DFT results

compound & symmetry & system & theory & remark & top zone-centre optical mode [cm⁻¹] & experiment \\
\hline
Cu$_{3}$Nb$_{5}$ & P4/mmm, #123 & - & PET-OMAD-S (machine-learned potential) & without LO-TO splitting & 244 & - \\
Sn3TeS3Se2 & P3m1 & - & r2SCAN+D3(BJ) & without LO-TO splitting & 320 & - \\
bismuth orthoniobate & Cc, #9 & - & r2SCANh & without LO-TO splitting & 893 & BiNbO4 (Pnna): highest zone-centre phonon 894 cm⁻¹ (powder, Raman scattering at room temperature) \\
C$_{4}$Hf$_{2}$TiW & R3m, #160 & - & PET-OMat-S (machine-learned potential) & without LO-TO splitting & 716 & - \\
InNbTi$_{2}$ & P4/mmm, #123 & - & MACE-MPA-0 (machine-learned potential) & without LO-TO splitting & 227 & - \\
F$_{4}$In$_{2}$Sn & I4/mmm, #139 & - & r2SCAN+rVV10 & without LO-TO splitting & 335 & - \\
PbNb2O6 & C2/m & -1.5% biaxial strain in the (001) plane & MACE-MPA-0 (machine-learned potential) & without LO-TO splitting & 794 & - \\
MgTi$_{5}$ & P$\bar{6}$m2, #187 & at 5 gigapascals & r²SCAN & without LO-TO splitting & 300 & - \\
BCaIr$_{2}$P & I4mm, #107 & - & HSE06 & without LO-TO splitting & 467 & - \\
NOZr$_{3}$ & R32, #155 & - & PBEsol & without LO-TO splitting & 569 & - \\
Ge$_{2}$In$_{2}$S$_{5}$ & P$\bar{3}$m1, #164 & - & LDA & without LO-TO splitting & 315 & - \\
HfIr3 & Pm-3m & +2.25% shear strain between [001] and [110] & PET-OMat-S (machine-learned potential) & without LO-TO splitting & 174 & - \\
LaO$_{6}$PtSb & P312, #149 & biaxially strained by +1.6% in the (0001) plane & r²SCAN & without LO-TO splitting & 670 & - \\
AgF$_{6}$KPt & P312, #149 & - & PET-MAD-S 1.6 (machine-learned potential) & without LO-TO splitting & 589 & - \\
Cd$_{2}$Cl$_{7}$Tl$_{3}$ & I4/mmm, #139 & - & vdW-DF2 & without LO-TO splitting & 236 & - \\
AgCl$_{4}$In & I$\bar{4}$, #82 & - & LDA & without LO-TO splitting & 315 & - \\
S$_{2}$Te$_{2}$VW & P3m1, #156 & same cell size and shape as NbWS$_{2}$Te$_{2}$ & rVV10 & without LO-TO splitting & 354 & - \\